Simulation summary

beta-beryllium oxide, (100) biaxial strain, ε = +2% / hybrid DFT (HSE06) / computed smallest direct gap 8.897 eV / hole mass (harmonic mean over directions) 2.132 m_e / median energy of the optical transitions 16.21 eV / energy relative to the unstrained cell 7.454 meV/atom / mean in-plane stress, positive in tension 8.547 GPa; vs experimental value: unstrained BeO (wurtzite, P63mc): band gap 10.6 eV
LaNa<sub>2</sub>O<sub>6</sub>I [R-3], (11-20) biaxial strain, ε = -1% / DD-PBE0 / computed smallest direct gap 6.059 eV
C<sub>3</sub>H<sub>5</sub>AuClN [P2<sub>1</sub>/m] / DD-RSH-CAM / computed smallest direct gap 6.850 eV
HfSnGe2O8 [Cm] / HSE03 / computed smallest direct gap 4.475 eV / shear modulus (Hill average) 70.08 GPa / Young's modulus (Hill average) 187.4 GPa / Poisson's ratio (Hill average) 0.337 / longitudinal speed of sound in a polycrystal 6.590 km/s / transverse speed of sound in a polycrystal 3.269 km/s
cubic barium zirconate [Pm-3m], ε_[001] = +2%, uniaxial / QSGW / computed smallest direct gap 5.920 eV; vs experimental value: unstrained BaZrO3 (cubic perovskite, Pm-3m): smallest direct gap 4.89 eV (UV-visible transmittance)
InSc<sub>2</sub>N<sub>3</sub> [Immm], (010) biaxial strain, ε = -1.6% / DFT (LDA) / computed smallest direct gap 1.697 eV
orthorhombic yttrium orthoaluminate / HLE17 / computed smallest direct gap 6.339 eV
Hg<sub>2</sub>Mg<sub>2</sub>SSe<sub>3</sub> [R3m] / hybrid DFT (HSE06) / computed smallest direct gap 0.906 eV
Al2BP2As [P3m1], +1% biaxial strain in the (0001) plane, other dimensions held / B3LYP / computed smallest direct gap 2.486 eV
CdAsO2Cl [P21/m], on the lattice of CdSbO2Cl / PBE0 / computed smallest direct gap 4.189 eV
SnTeS4 [P2/m] / DD-PBE0 / computed smallest direct gap 1.611 eV
NbHf<sub>2</sub>LuO<sub>8</sub> [I-4] / TPSSh / computed smallest direct gap 4.568 eV
Mg2ZrO4 [Imma] / SCAN0 / computed smallest direct gap 6.634 eV
LaBa<sub>2</sub>SbO<sub>6</sub> [Fm-3m], at the lattice parameters of Ba<sub>2</sub>YSbO<sub>6</sub> / hybrid DFT (HSE06) / computed smallest direct gap 6.109 eV
AlB<sub>2</sub>N<sub>3</sub> [I-4m2], at p = 3 GPa / DFT (r2SCAN) / computed smallest direct gap 4.179 eV
NaAuO2 [C2/m] / vdW-DF / computed smallest direct gap 1.241 eV